Ti3Cu2 in P4/nmm, No. 129, spin-orbit: if heavy | r²SCAN with the coupling to phonons | linear specific heat coefficient γel (r2SCAN, incl. any SOC correction): 8.39 mJ/(mol K²); vs experimental value: Cu0.4Ti0.6 (alloy, amorphous): Sommerfeld coefficient 4.79 mJ/(mol K²) (melt-spun ribbon, pulse calorimetry)
W2B in I4/m, No. 87 | Eliashberg theory (on r²SCAN's linear response, with PBEsol's spin-orbit correction) | linear specific heat coefficient γel (r2SCAN, incl. any SOC correction): 5.85 mJ/(mol K²) | anisotropic Eliashberg Tc (r2SCAN, with any spin-orbit correction): 5.2 K | electron-phonon coupling constant λ: 0.66 | superconducting Tc within the isotropic approximation to Eliashberg theory: 4.8 K | relative spread of the superconducting gap over the Fermi surface (r2SCAN, with any SOC correction): 29 % | clean-limit λL (r2SCAN, SOC-corrected where applicable): 52 nm; vs experimental value: W2B (I4/mcm): superconducting temperature 3.1 K; W2B (I4/mcm): Sommerfeld coefficient 5.19 mJ/(mol K²)
MoB2 in R-3m, No. 166, spin-orbit: if heavy | r²SCAN with the coupling to phonons | linear specific heat coefficient γel (r2SCAN, incl. any SOC correction): 1.00 mJ/(mol K²); vs experimental value: MoB2 (phase not stated): Sommerfeld coefficient 3.39 mJ/(mol K²)
hcp Cd, spin-orbit: if heavy | r²SCAN with the coupling to phonons | linear specific heat coefficient γel (r2SCAN, incl. any SOC correction): 1.04 mJ/(mol K²); vs experimental value: Sommerfeld coefficient 0.69 mJ/(mol K²) (hexagonal)
rocksalt ThN in Fm-3m, No. 225 | Eliashberg theory (on r²SCAN's linear response, with PBEsol's spin-orbit correction) | linear specific heat coefficient γel (r2SCAN, incl. any SOC correction): 4.42 mJ/(mol K²) | anisotropic Eliashberg Tc (r2SCAN, with any spin-orbit correction): 9.1 K | electron-phonon coupling constant λ: 0.80 | superconducting Tc within the isotropic approximation to Eliashberg theory: 8.3 K | relative spread of the superconducting gap over the Fermi surface (r2SCAN, with any SOC correction): 35 % | clean-limit London penetration depth: 39 nm; vs experimental value: Sommerfeld coefficient 3.1 mJ/(mol K²), superconducting temperature 3.2 K
Ni3S2 in R32, No. 155 | r²SCAN with the coupling to phonons | linear specific heat coefficient γel (r2SCAN, incl. any SOC correction): 5.57 mJ/(mol K²); vs experimental value: Sommerfeld coefficient 8.1 mJ/(mol K²) (at low temperatures, by heat-pulse calorimetry)
Nb3Mo in Fm-3m, No. 225 | r²SCAN with the coupling to phonons | linear specific heat coefficient γel (r2SCAN, incl. any SOC correction): 18.14 mJ/(mol K²); vs experimental value: Nb0.75Mo0.25 (alloy, bcc, Im-3m): Sommerfeld coefficient 4.52 mJ/(mol K²)
ReB2-type RuB2 in P63/mmc, spin-orbit: if heavy | r²SCAN with the coupling to phonons | linear specific heat coefficient γel (r2SCAN, incl. any SOC correction): 4.86 mJ/(mol K²); vs experimental value: RuB2 (Pmmn): Sommerfeld coefficient 1.65 mJ/(mol K²) (from 0.085 to 3 K, from the heat capacity, on a polycrystal)
CuAl2-type Zr2Ni, spin-orbit: if heavy | r²SCAN with the coupling to phonons | linear specific heat coefficient γel (r2SCAN, incl. any SOC correction): 13.07 mJ/(mol K²); vs experimental value: Sommerfeld coefficient 14.55 mJ/(mol K²) (CuAl2 type)
C54 TiSi2 in Fddd, No. 70, spin-orbit: if heavy | r²SCAN with the coupling to phonons | linear specific heat coefficient γel (r2SCAN, incl. any SOC correction): 3.26 mJ/(mol K²); vs experimental value: Sommerfeld coefficient 3.36 mJ/(mol K²) (from 1.6 to 22 K, from the heat capacity, on a single crystal)
A15 Ta3Sb | Eliashberg theory (on r²SCAN's linear response, with PBEsol's spin-orbit correction) | linear specific heat coefficient γel (r2SCAN, incl. any SOC correction): 3.13 mJ/(mol K²) | anisotropic Eliashberg Tc (r2SCAN, with any spin-orbit correction): 0.0 K | electron-phonon coupling constant λ: 0.33 | superconducting Tc within the isotropic approximation to Eliashberg theory: 0.0 K | electron–phonon coupling constant times mean square phonon energy (r2SCAN, including any spin–orbit correction): 87 meV² | α²F-weighted log-average phonon energy from r2SCAN, including any correction for SOC: 14.5 meV; vs experimental value: Sommerfeld coefficient 4.28 mJ/(mol K²) (in a somewhat non-stoichiometric sample, from the heat capacity, on a sintered polycrystal), superconducting temperature 0.7 K (A15, composition approximate)
LaRuSi3 in I4mm, No. 107 | r²SCAN with the coupling to phonons | linear specific heat coefficient γel (r2SCAN, incl. any SOC correction): 6.75 mJ/(mol K²); vs experimental value: Sommerfeld coefficient 6.5 mJ/(mol K²) (at a low temperature, by relaxation calorimetry, on a polycrystal)
rocksalt YS in Fm-3m, No. 225, spin-orbit: if heavy | r²SCAN with the coupling to phonons | linear specific heat coefficient γel (r2SCAN, incl. any SOC correction): 3.63 mJ/(mol K²); vs experimental value: Sommerfeld coefficient 3 mJ/(mol K²) (single crystal, uncertainty 0.001, thermal relaxation calorimetry)